Simulation summary

crystal; symmetry; system; functional; remark; result; experiment
C4Ce8O3; #12; -; r2SCAN meta-GGA; -; states at the Fermi level 0.96 per eV per atom; -
FeIrNb14; #123; -; r2SCAN meta-GGA; -; "electrons per atom (filled shells, Nb 4d) 4.2; band centre from the Fermi level (filled shells, Nb 4d) -1.83 eV; electrons per atom (filled shells, Fe 3d) 6.7; band centre from the Fermi level (filled shells, Fe 3d) -2.21 eV; electrons per atom (filled shells, Ir 5d) 7.8; band centre from the Fermi level (filled shells, Ir 5d) -3.49 eV"; -
Cu2Se4ThTl2; #12; -; r2SCAN+rVV10; -; electron effective mass 0.61 m_e; -
CmBr2; #194; -; r2SCAN+rVV10 shifted to the HSE06 gap; -; "refractive index at 589 nm (across c) 2.65; refractive index at 589 nm (along c) 2.15"; -
TiAl/4H-SiC(0001) stack; -; -; r2SCAN meta-GGA; -; interface energy 0.81 J/m²; -
FeNiAl2; P4/mmm; -; RPA@PBEsol; doubtful: it includes the strain energy of another functional's geometry; formation energy -0.45 eV/atom; AlFe0.5Ni0.5 (alloy, Pm-3m): formation enthalpy = -89 kJ/mol, or -0.4612 eV/atom (high-temperature direct synthesis calorimetry)
In12La4Rh; #229; -; r2SCAN meta-GGA; -; resistivity at 300 K 30.0 μΩ cm; -
Ba3Cu2P4; #12; -; r2SCAN meta-GGA; -; resistivity times mean free path along worst axis 134 ×10⁻¹⁶ Ω m²; -
CuGd3O6; #2; (1-10) slab, O-terminated, with O and O beneath; r2SCAN meta-GGA; -; moment within spheres of topmost atoms (Gd) 6.83 μB; -
In3Se6Y; #11; -; r2SCAN+rVV10 shifted to the HSE06 gap; -; "refractive index at 589 nm (at 20° from c) 3.45; refractive index at 589 nm (along b) 3.52; refractive index at 589 nm (at 42° from a) 3.59"; -
B2GaP3; #156; -; HSE06 hybrid DFT; -; lowest optical phonon at the zone centre (negative if imaginary) 112.9 cm⁻¹; -
Al5Co4Mn; #123; -; r2SCAN meta-GGA; -; "field gradient Vzz (Mn) 2.60 ×10²¹ V/m²; field gradient's asymmetry (Mn) 0.00; quadrupole coupling size (Mn) 20.7 MHz; highest NQR line (Mn) 6.22 MHz"; -
TlPt2Se3; P-3m1; As on Se's site; r2SCAN with HSE06 band edges; -; "transition level above valence band (+1/0) 0.00 eV; transition level below conduction band (+1/0) 0.99 eV; transition level above valence band (0/-1) 0.23 eV; transition level below conduction band (0/-1) 0.76 eV"; -
Pt3RhSi4Y2; #115; -; r2SCAN meta-GGA; -; "electrons per atom (filled shells, Si 3p) 2.9; band centre from the Fermi level (filled shells, Si 3p) -4.36 eV"; -
Sr2PtNiO6; R-3; -; PET-OMAD-S (machine-learned potential); -; volume 11.5 Å³/atom; -
HfMgPdRh; #216; -; r2SCAN meta-GGA; -; states at Fermi level with spin-orbit coupling 0.52 per eV per atom; -